## NiPdV2O8 (P-3m1, #164), at T = 300 K
r2SCAN+U results
frequency below which heat is carried (50%): 76 cm-1
frequency below which heat is carried (90%): 247 cm-1

## Ca2Cu (C2/m, #12)
DFT-r2SCAN results
elastic constant (C46): -0.9 GPa

## PdAgSn4 (P4/mmm, #123)
SCAN+rVV10 results
formation energy: -0.15 eV per atom

## hcp Ru
PET-OMAD-S (machine-learned potential) results
lowest optical phonon at the zone centre (negative if imaginary): 208.1 cm⁻¹

## CdCl2-type NiI2
r2SCAN+rVV10 results
formation energy: -0.34 eV per atom
experiment: formation enthalpy = -86 kJ/mol (298 K)

## TaFePd6 (P4/mmm)
DFT-r2SCAN results
mean Bader basin volume (Ta): 12.8 Å³
mean Bader basin volume (Fe): 11.2 Å³
mean Bader basin volume (Pd): 15.7 Å³

## MgRh2IrO6 (R3, #146), at T = 600 K
DFT-r2SCAN results
frequency below which heat is carried (50%): 82 cm-1
frequency below which heat is carried (90%): 141 cm-1

## monoclinic ZrO2, Nb–O defect pair (Nb_{Zr}–O_{i})
DFT-HSE06 results
remark: Nb_Zr–O_i(-3) is lower with its parts further apart; the host may rearrange around Nb_Zr–O_i(-3); shallow levels aren't counted
lowest stable charge: -3 e

## amorphous Si61Y39 oxynitride with 57% N
r2SCAN+rVV10 results
remark: a learned potential made the glass
density: 3.958 g/cm³
Young's modulus: 140 GPa
mean coordination of the cations: 4.93
mean bond length: 2.050 Å
formation energy: -2.22 eV/atom

## Zn5GaAl6 (C2/m, #12)
DFT-r2SCAN results
resistivity times mean free path along worst axis: 7.10 ×10⁻¹⁶ Ω m²

## ZrSnSe3Te (P3m1, #156), using the ZrPtSe3Te cell parameters
r2SCAN+rVV10 results
remark: without LO-TO splitting
highest zone-center phonon frequency: 255 cm⁻¹

## CoI3 (R-3, #148), under 6 GPa
r2SCAN+rVV10 results
lattice constant a: 6.391 Å
lattice constant c: 17.73 Å
density: 6.983 g/cm³
mean distance to the nearest neighbour: 2.541 Å
shortest distance from I to its first shell of neighbours: 2.541 Å
longest distance from I to its first shell of neighbours: 2.547 Å

## La7Pd3 (P63mc, #186)
DFT-r2SCAN results
resistivity at 300 K (a): 390 μΩ cm
resistivity at 300 K (c): 220 μΩ cm
experiment: resistivity = 201.1 μΩ cm (hexagonal Th7Fe3-type, 300 K, electrical transport)

## MgCdTe2 (I-42d, #122), neutral missing Cd atom, Cd-rich chemical potentials
r2SCAN+rVV10 results
unrelaxed formation energy: 3.51 eV
change of net moment: 2 μB

## HfZrO4 (Pc, #7), W–vacancy defect pair (W_{Hf}–v_{O}), chemically ordered alloy
DFT-HSE06 results
remark: some electrons of W_Hf–v_O(-4) may be the host's own; some electrons of W_Hf(-3) may be the host's own
binding energy (positive if they attract) (W_Hf(-3) + v_O(-1) → W_Hf–v_O(-4)): 1.54 eV

## Sm2Zr2O7 (Fd-3m)
DFT-r2SCAN results
volume: 13.6 Å³ per atom

## SnAu (P6/mmm), 3 + 3 superlattice
DFT-PBEsol results
density of states within about 0.4 eV of the Fermi level: 0.456 states/eV per atom

## KAgBeBr4 (P21/m, #11)
r2SCAN + SOC results
valence spin splitting: 0.00 meV
valence spin splitting coefficient α: 0.00 eV Å
conduction spin splitting: 0.00 meV
conduction spin splitting coefficient α: 0.00 eV Å

## ZnAl4As4Se (R3m, #160)
r2SCAN + SOC results
undoped Seebeck coefficient (900 K): -502 μV/K

## Cu2Te2Se5 (C2/m)
r2SCAN + SOC results
remark: The undoped crystal's own electrons and holes change the coefficient by 10 μV/K or more up to 10²¹ per cm³ at 300 K, up to 10²¹ at 600 K and up to 10²¹ at 900 K, and the second set's often at heavier doping and lower temperature too. Those values hang on the overlap, and on giving electrons and holes the same relaxation time. r2SCAN can close a real gap
undoped Seebeck coefficient (best conducting, 300 K): -6 μV/K
undoped Seebeck coefficient (best conducting, 600 K): -24 μV/K
undoped Seebeck coefficient (best conducting, 900 K): -31 μV/K
undoped Seebeck coefficient (second, 300 K): 66 μV/K
undoped Seebeck coefficient (second, 600 K): 82 μV/K
undoped Seebeck coefficient (second, 900 K): 86 μV/K

## Ta2VSn (Ama2, #40)
DFT-r2SCAN results
log moment slope with log volume: 4.32

## C6H9IS3 (P-1, #2)
r2SCAN+rVV10 results
mean Bader basin volume (C): 11.4 Å³
mean Bader basin volume (H): 6.3 Å³
mean Bader basin volume (S): 25.3 Å³
mean Bader basin volume (I): 52.8 Å³

## CaLaNi (Cmcm, #63)
DFT-r2SCAN results
shear modulus: 11.3 GPa
Young's modulus: 30.2 GPa
Poisson ratio: 0.34
density: 4.46 g/cm³
hydrostatic bulk modulus: 29.5 GPa
universal anisotropy index: 1.4

## Na2ZnV2O7 (P-421m, #113), conduction electrons
HSE06 + SOC results
remark: The electrons are so heavy that they may hop rather than move in bands, which the calculation assumes
highest power factor over relaxation time (300 K): 7.6 ×10¹⁰ W/(m K² s)
highest power factor over relaxation time (600 K): 6.4 ×10¹⁰ W/(m K² s)
highest power factor over relaxation time (900 K): 5.7 ×10¹⁰ W/(m K² s)

## PbHf(AsO4)2 (C2/m)
r2SCAN + SOC results
valence spin splitting: 0.00 meV
valence spin splitting coefficient α: 0.00 eV Å
conduction spin splitting: 0.00 meV
conduction spin splitting coefficient α: 0.00 eV Å

## Cd2OS (Cm)
DFT-r2SCAN results
elastic constant (C46): 5.1 GPa

## Pd5Mn (Cmmm, #65)
DFT-r2SCAN results
net magnetic moment: 0.94 μB per atom

## Zn2Sn2AsP3 (C2, #5)
DFT-r2SCAN results
smallest cell that fits 4H-SiC(0001) within 2%: 115 Å²
strain at the best simple match to 4H-SiC(0001): 7.8 %

## AgPdO3 (Cmmm, #65)
DFT-r2SCAN results
interband ε2 (3 eV): 9.7
interband ε2 (5 eV): 4.8

## BaSrRu2Ge2 (P4mm)
DFT-r2SCAN results
field gradient Vzz (Ba): -3.43 ×10²¹ V/m²
field gradient's asymmetry (Ba): 0.00
quadrupole coupling size (Ba): 19.5 MHz
highest NQR line (Ba): 9.77 MHz
field gradient Vzz (Sr): -0.12 ×10²¹ V/m²
field gradient's asymmetry (Sr): 0.00

## Hf2TeSe3 (Pm, #6)
DFT-r2SCAN results
net magnetic moment: 0.00 μB per atom

## Mg2ZnO3 (Immm)
DFT-HSE06 results
calculated band gap: 4.73 eV